Task: estimate the PBEsol+DMFT result for Zr4TiTaN6 in Amm2 (+2% biaxial strain in the (100) plane).
Answer: γ 9.59 mJ/(mol K²)

Q: What does r²SCAN give for Sr5AgGa2 in I4/mcm?
A: The ΔE_hull is 22 meV/atom, the energy of cohesion is 2.50 eV per atom, the DOS(EF) is 0.67 per eV per atom, the Sommerfeld parameter γ from the bare DOS at EF is 12.56 mJ/(mol K²) and the density is 3.98 g/cm³.

Task: estimate the PET-OMAD-S (machine-learned potential) result for Ti2VCN2 in I4/mmm.
Answer: min. optical phonon freq. at Γ (imag. as negative) 220.1 cm^-1, linear CTE α_avg (300 K) 5.375 10⁻⁶/K, Grüneisen γ(300 K) 1.366, constant-pressure heat capacity at 300 K 107.64 J/(mol K) and entropy at 298.15 K 90.24 J/(mol K)

Q: What does r²SCAN give for Na2Ge3P3 in C2/m?
A: The CV,m at 50 K is 52.0 J/(mol K), the CV,m at 100 K is 110.4 J/(mol K), the CV,m at 200 K is 163.2 J/(mol K), the CV,m at 298 K is 181.6 J/(mol K), the CV,m at 600 K is 194.4 J/(mol K) and the CV,m at 1000 K is 197.6 J/(mol K).

Task: estimate the r²SCAN+rVV10 result for Sr3Sb2O in Cmcm.
Answer: CV,m at 50 K 67.8 J/(mol K), CV,m at 100 K 107.4 J/(mol K), CV,m at 200 K 133.2 J/(mol K), CV,m at 298 K 141.0 J/(mol K), CV,m at 600 K 147.6 J/(mol K) and CV,m at 1000 K 148.8 J/(mol K)

Q: What does PBEsol+DMFT give for ZrNb2C2 in Immm?
A: The γ is 3.825 mJ/(mol K²).

Task: estimate the r²SCAN result for CuIr2Te4 in Fd-3m.
Answer: ΔE_hull 7 meV/atom, energy of cohesion 4.18 eV per atom, DOS(EF) 0.59 per eV per atom, Sommerfeld parameter γ from the bare DOS at EF 9.73 mJ/(mol K²), density 9.40 g/cm³ and E_form (SOC) -0.287 eV per atom

When Be (P63/mmc) is measured, the linear thermal expansion coefficient is 12.3 10⁻⁶/K (273 to 373 K), the Grüneisen parameter is 1.16, the heat capacity is 16.44 J/(mol K) (298.15 K, assessed calorimetry) and the standard entropy is 9.5 J/(mol K) (hcp, 298 K).
Task: estimate the PET-OMAD-S (machine-learned potential) result for Be in P63/mmc.
Answer: linear CTE α_avg (300 K) 12.77 10⁻⁶/K, Grüneisen γ(300 K) 1.376, constant-pressure heat capacity at 300 K 15.91 J/(mol K) and entropy at 298.15 K 8.956 J/(mol K)

Task: estimate the r²SCAN, quasi-harmonic to first order, at constant pressure, with the electrons' part, if any result for chalcopyrite CuInTe2.
Answer: heat capacity at constant pressure at 300 K (r2SCAN) 98.0 J/(mol K)

Task: estimate the a learned potential, harmonic, at constant volume, without any electrons' part, on a structure that the potential relaxed and DFT didn't result for MgSb2Se4 in R-3m.
Answer: constant-volume heat capacity CV at 298 K (MLIP, harmonic approximation) 168.7 J/(mol K)

Q: What does r²SCAN give for V6AlSb in Amm2?
A: The ΔE_hull is 93 meV/atom, the energy of cohesion is 4.46 eV per atom, the DOS(EF) is 0.50 per eV per atom, the Sommerfeld parameter γ from the bare DOS at EF is 9.52 mJ/(mol K²), the density is 6.53 g/cm³ and the E_form (SOC) is -0.185 eV per atom.

Q: What does r²SCAN give for Al-doped Cu3Sn (Al on 4/10 Sn sites)?
A: The relative formation volume is -7.23 %, the ΔfH is -0.0759 eV/atom and the decomposition energy (compound minus competing phases) is 0.0204 eV/atom.

Task: estimate the PBEsol+DMFT result for TiCo4Ge3 in I4/mmm (+2.4% biaxial strain in the (001) plane, other dimensions held).
Answer: γ 55.000 mJ/(mol K²)

Q: What does r²SCAN give for Ba2Pt4ZnSb3 in P-4m2?
A: The ΔE_hull is 29 meV/atom, the energy of cohesion is 4.47 eV per atom, the DOS(EF) is 0.44 per eV per atom, the Sommerfeld parameter γ from the bare DOS at EF is 10.3 mJ/(mol K²), the density is 10.53 g/cm³ and the E_form (SOC) is -0.842 eV per atom.

Q: What does r²SCAN+rVV10 give for BiSeCl in Pnma?
A: The CV,m at 50 K is 32.7 J/(mol K), the CV,m at 100 K is 56.7 J/(mol K), the CV,m at 200 K is 69.3 J/(mol K), the CV,m at 298 K is 72.3 J/(mol K), the CV,m at 600 K is 74.1 J/(mol K) and the CV,m at 1000 K is 74.7 J/(mol K).

Q: What does PBEsol+DMFT give for TiLi2 in P6/mmm?
A: The γ is 9.642 mJ/(mol K²).

Q: What does r²SCAN give for Ti8Pt7Al15 in Imm2?
A: The ΔE_hull is 0.0 meV/atom, the energy of cohesion is 5.25 eV per atom, the DOS(EF) is 0.13 per eV per atom, the Sommerfeld parameter γ from the bare DOS at EF is 9.3 mJ/(mol K²), the density is 7.74 g/cm³ and the E_form (SOC) is -0.878 eV per atom.

Task: estimate the r²SCAN+U result for CrPaSb2O8 in Cmmm.
Answer: ΔE_hull 205 meV/atom, DOS(EF) 0.09 per eV per atom, Sommerfeld parameter γ from the bare DOS at EF 2.5 mJ/(mol K²), density 6.93 g/cm³ and E_form (SOC) -2.259 eV per atom

Q: What does r²SCAN give for AuGaS2 in Cc?
A: The phonon entropy Sph(50 K) is 23.6 J/(mol K), the phonon entropy Sph(100 K) is 54.0 J/(mol K), the phonon entropy Sph(200 K) is 101.6 J/(mol K), the phonon entropy Sph(298 K) is 136.0 J/(mol K), the phonon entropy Sph(600 K) is 202.4 J/(mol K) and the phonon entropy Sph(1000 K) is 252.4 J/(mol K).

Task: estimate the r²SCAN result for MgNi2Ge in P63/mmc.
Answer: ΔE_hull 57 meV/atom, energy of cohesion 4.02 eV per atom, DOS(EF) 0.56 per eV per atom, Sommerfeld parameter γ from the bare DOS at EF 5.32 mJ/(mol K²) and density 6.48 g/cm³

Q: What does r²SCAN, harmonic give for CaTbScO4 in Pnma?
A: The upper edge divided by lower edge of the lowest-frequency gap in the r2SCAN phonon spectrum (set to 1 without a gap) is 1, the zero-point energy (ZPE) calculated with r2SCAN is 60.8 meV/atom and the entropy of lattice vibrations at 298 K at the r2SCAN level is 135.1 J/(mol K).

Q: What does r²SCAN, harmonic give for W3Si4 in I4/mmm?
A: The upper edge divided by lower edge of the lowest-frequency gap in the r2SCAN phonon spectrum (set to 1 without a gap) is 1.23, the zero-point energy (ZPE) calculated with r2SCAN is 49.0 meV/atom and the entropy of lattice vibrations at 298 K at the r2SCAN level is 160.3 J/(mol K).

Q: What does r²SCAN give for RaAl4S7 in Pmn21?
A: The phonon entropy Sph(50 K) is 41 J/(mol K), the phonon entropy Sph(100 K) is 110 J/(mol K), the phonon entropy Sph(200 K) is 233 J/(mol K), the phonon entropy Sph(298 K) is 328 J/(mol K), the phonon entropy Sph(600 K) is 520 J/(mol K) and the phonon entropy Sph(1000 K) is 668 J/(mol K).

Task: estimate the r²SCAN+rVV10 result for amorphous 55HfO2-26ZrO2-19TiO2 (mol%) (remark: a learned potential made the glass).
Answer: vibrational entropy S_vib at 300 K 2.31 k_B per atom and ZPE 69.3 meV/atom

In experiments on Nb0.5Ta0.5 (alloy, Im-3m), the Sommerfeld coefficient is 6.53 mJ/(mol K²).
Task: estimate the PBEsol+DMFT result for TaNb in Cmme.
Answer: γ 7.108 mJ/(mol K²)

Q: What does r²SCAN give for Ba4SnBi in I41/amd?
A: The ΔE_hull is 31 meV/atom, the energy of cohesion is 3.14 eV per atom, the DOS(EF) is 0.32 per eV per atom, the Sommerfeld parameter γ from the bare DOS at EF is 4.62 mJ/(mol K²), the density is 4.91 g/cm³ and the E_form (SOC) is -0.855 eV per atom.

Task: estimate the r²SCAN result for YMg2Si2 in P4/mmm.
Answer: ΔE_hull 64 meV/atom, energy of cohesion 3.80 eV per atom, DOS(EF) 0.31 per eV per atom, Sommerfeld parameter γ from the bare DOS at EF 3.70 mJ/(mol K²) and density 3.19 g/cm³

Task: estimate the r²SCAN result for PaCo6Si4 in P-6m2.
Answer: ΔE_hull 0.0 meV/atom, energy of cohesion 5.37 eV per atom, DOS(EF) 0.43 per eV per atom, Sommerfeld parameter γ from the bare DOS at EF 11.0 mJ/(mol K²), density 8.65 g/cm³ and E_form (SOC) -0.528 eV per atom

Q: What does PBEsol+DMFT give for the (101) surface plane of VMo4GeSi2 in I4/mcm (6.5 Å film)?
A: The γ is 21.848 mJ/(mol K²).

In experiments on In2O3 (Ia-3), the standard entropy is 104.2 J/(mol K) (298 K).
Task: estimate the r²SCAN result for In2O3 in Pbca.
Answer: phonon entropy Sph(50 K) 6.5 J/(mol K), phonon entropy Sph(100 K) 25.5 J/(mol K), phonon entropy Sph(200 K) 67.5 J/(mol K), phonon entropy Sph(298 K) 103.5 J/(mol K), phonon entropy Sph(600 K) 180.5 J/(mol K) and phonon entropy Sph(1000 K) 242.0 J/(mol K)

Q: What does r²SCAN, harmonic, at constant volume give for AgZn2BO4 in Pmn21?
A: The harmonic phonon specific heat Cph at 298 K using the r2SCAN functional is 142.4 J/(mol K).

Measurements on Ca2Mg5Si8O22F2 (C2/m) find a standard entropy of 541.4 J/(mol K) (fluor-tremolite, 298 K).
Task: estimate the r²SCAN result for Ca2Mg5Si8O22F2 in C2/m.
Answer: phonon entropy Sph(50 K) 16 J/(mol K), phonon entropy Sph(100 K) 94 J/(mol K), phonon entropy Sph(200 K) 324 J/(mol K), phonon entropy Sph(298 K) 542 J/(mol K), phonon entropy Sph(600 K) 1069 J/(mol K) and phonon entropy Sph(1000 K) 1521 J/(mol K)